{"compound": "TaB", "space_group": "Cmcm", "system": "+1.6% biaxial strain in the (001) plane", "method": "HSE06", "frequency of the lowest Γ-point optical mode (negative values denote imaginary frequencies) [1/cm]": 156.8}
{"compound": "RhBa₄Sb", "space_group": "C2/c, no. 15", "method": "r2SCAN", "worst-axis resistivity scaling figure of merit ρ0 × λ [×10⁻¹⁶ Ω m²]": 88.7, "degree of spin polarization of the current [%]": -26}
{"compound": "CaRh2B2", "space_group": "Fddd", "system": "neutral Ca vacancy, Ca-rich", "method": "r2SCAN", "formation energy of the unrelaxed defect [eV]": 3.60, "total magnetic moment change ΔM [μB]": 0.0}
{"compound": "RhLi₃O₄", "space_group": "Cmmm, no. 65", "system": "-2% biaxial strain in the (010) plane", "method": "TASK", "max. atomic spin moment ms [μB]": 1.054}
{"compound": "LiHg2GaSe4", "space_group": "I-42m", "system": "temperature: 300", "method": "Boltzmann equation in r2SCAN+rVV10", "mean phonon thermal conductivity κph at 300 K calculated using r2SCAN with van der Waals corrections [W/(m·K)]": 0.59, "κ_lat along the lowest-conductivity axis (T = 300 K, BTE, r²SCAN) [W/(m·K)]": 0.49, "ratio of κL in the most conductive direction to that in the least conductive at 300 K (Boltzmann transport, r²SCAN)": 1.30, "average phonon linewidth-to-frequency ratio at 300 K from the Boltzmann transport equation with r2SCAN [%]": 6.92, "relative coherence contribution to the lattice thermal conductivity at 300 K (BTE, r2SCAN) [%]": 18.21}
{"compound": "SnIrY", "space_group": "Pnma, no. 62", "method": "r2SCAN", "frequency of the highest phonon mode [1/cm]": 198, "⟨ωph⟩ [1/cm]": 125, "Debye temperature from the mean lattice vibrational frequency [K]": 240, "largest phonon band gap [1/cm]": 0, "energy of zero-point lattice vibrations [meV/atom]": 23.2, "heat capacity per unit mass at constant volume and 298 K [kJ/(kg K)]": 0.181}
{"compound": "Cu₂LaBa₂TlO₇", "space_group": "Pmm2, no. 25", "method": "r2SCAN shifted to the HSE06 gap", "calculated absorption threshold measured from the band-gap energy [eV]": 0.11, "photon energy at which the direct absorption coefficient reaches 10 μm⁻¹ [eV]": 3.03, "direct contribution to the absorption coefficient at 589 nm [per μm]": 0.00, "ideal solar cell efficiency η (thickness L = 0.5 μm, direct absorption) [%]": 8.8}
{"compound": "Ba₂P₂Se₆", "space_group": "P2₁/c, no. 14", "method": "r2SCAN+rVV10", "mean atomic volume [Å3/atom]": 28.6, "experiment": "volume = 28.68 Å³/atom (diffraction)"}
{"compound": "Bi₂Ca₂Sr₂S", "space_group": "I4/mmm, no. 139", "method": "r2SCAN+rVV10", "mean atomic volume [Å3/atom]": 33.5}
{"compound": "Ni₂GaO₅B ludwigite", "method": "r2SCAN+U", "b-axis hole effective mass [m0]": 1.3, "hole effective mass along c [m0]": 5.2}
{"compound": "Pt₈Mn", "space_group": "I4/mmm, no. 139", "method": "r2SCAN", "magnetic moment [Bohr magnetons per atom]": 0.62}
{"compound": "Na2VCoH6", "space_group": "Fm-3m", "method": "r2SCAN+rVV10", "mass per unit volume [g/cm^3]": 3.10, "energy above the convex hull of competing phases [meV/atom]": 107, "cohesive energy Ec [eV per atom]": 2.81, "N(EF) [per eV per atom]": 0.15}